When MgCd$_{4}$Se$_{5}$ (space group R3m) is calculated with hybrid DFT (HSE06), the calculated least direct gap is 1.77 eV, the calculated band gap with spin-orbit coupling is 1.63 eV and the calculated least direct gap with spin-orbit coupling is 1.63 eV. When GeS2 (phase not stated) is measured, the band gap is 3.4 eV. When GeS2 (space group P42/nmc) is calculated with GW (G0W0 from r²SCAN), the calculated least direct gap is 2.92 eV, the quasiparticle weight at valence top is 0.76, the quasiparticle weight at conduction bottom is 0.80, the calculated band gap with spin-orbit coupling is 2.74 eV and the calculated least direct gap with spin-orbit coupling is 2.90 eV. When Na2CaMgF6 (space group P21/c) is calculated with hybrid DFT (HSE06), the calculated least direct gap is 9.07 eV and the calculated band gap with spin-orbit coupling is 9.06 eV. When LaGdHf2O7 (space group Imma) is calculated with hybrid DFT (HSE06), the calculated least direct gap is 5.48 eV and the calculated band gap with spin-orbit coupling is 5.32 eV. We ran r²SCAN+rVV10 on KReH$_{2}$Br$_{8}$ (space group P$\bar{1}$) and found that its calculated least direct gap is 0.08 eV and its calculated band gap with spin-orbit coupling is 0.00 eV. We ran hybrid DFT (HSE06) on KAlP2S7 (space group C2) and found that its calculated least direct gap is 3.70 eV and its calculated band gap with spin-orbit coupling is 3.67 eV. As measured, EuMg2Bi2 (P-3m1) has a band gap of 0.3 eV (powder, thermal gap from Arrhenius fit of intrinsic resistivity). We ran hybrid DFT (HSE06) on EuMg$_{2}$Bi$_{2}$ (space group P$\bar{3}$m1) and found that its calculated least direct gap is 1.04 eV. Experiment gives YPO4 (I41/amd) an optical gap of 8.55 eV (powder, 7 K, exciton peak in VUV luminescence excitation spectrum). We ran DFT (r2SCAN) on YPO4 (space group I41/a) and found that its calculated least direct gap is 6.11 eV. When RbMnI$_{3}$ (space group P$\bar{1}$) is calculated with r²SCAN+U+rVV10, the calculated least direct gap is 3.71 eV and the calculated band gap with spin-orbit coupling is 3.50 eV. We ran hybrid DFT (HSE06) on MnPdO$_{4}$ (space group Cmmm) and found that its calculated least direct gap is 1.16 eV.